Experimental results

As measured, Ag2HgSI2 (Cmc21, 24 atoms per cell, diffraction) is found to have a volume of the conventional unit cell of 734.5 Å³. NiBe (B2 (CsCl type), Pm-3m, 2 atoms per cell) was studied experimentally, and its volume of the conventional unit cell equals 17.64 Å³. As measured, Fe (bcc, Im-3m, 2 atoms per cell) is found to have a volume of the conventional unit cell of 23.54 Å³. SF6 (P-3m1, 21 atoms per cell, diffraction) was studied experimentally, and its volume of the conventional unit cell equals 268.4 Å³. Ca(SbO3)2 (P-31m, 9 atoms per cell) was studied experimentally, and its volume of the conventional unit cell equals 119.5 Å³. As measured, MgH6CO6 (P21/c, 56 atoms per cell, diffraction) is found to have a volume of the conventional unit cell of 501 Å³. ThO2 (fluorite, Fm-3m, Z = 4) was studied experimentally, and its volume of the conventional unit cell equals 176 Å³. Mo3Ir (Pm-3n, 8 atoms per cell, experimental value quoted from ICSD 600761) was studied experimentally, and its volume of the conventional unit cell equals 122.8 Å³. ZrB12 (cubic UB12-type, Fm-3m, Z = 4, single crystal, 97 K, single-crystal XRD) was studied experimentally, and its volume of the conventional unit cell equals 405 Å³. As measured, TaCoSn (F-43m, 12 atoms per cell) is found to have a volume of the conventional unit cell of 209.6 Å³. As measured, Cu2FeSnS4 (stannite, I-42m, Z = 2) is found to have a volume of the conventional unit cell of 317.9 Å³. As measured, SeBr (Aea2, 16 atoms per cell, diffraction) is found to have a volume of the conventional unit cell of 503.7 Å³. C8H11Br3Ti (P-1, Z = 2, 150 K, diffraction) was studied experimentally, and its volume of the conventional unit cell equals 585.7 Å³. EuRu4Sb12 (filled skutterudite, Im-3, Z = 2) was studied experimentally, and its volume of the conventional unit cell equals 799.8 Å³. As measured, CdAl2O4 (R-3, hexagonal axes, Z = 18) is found to have a volume of the conventional unit cell of 1676 Å³. Mn2O3 (I213, Z = 16, diffraction) was studied experimentally, and its volume of the conventional unit cell equals 833.2 Å³.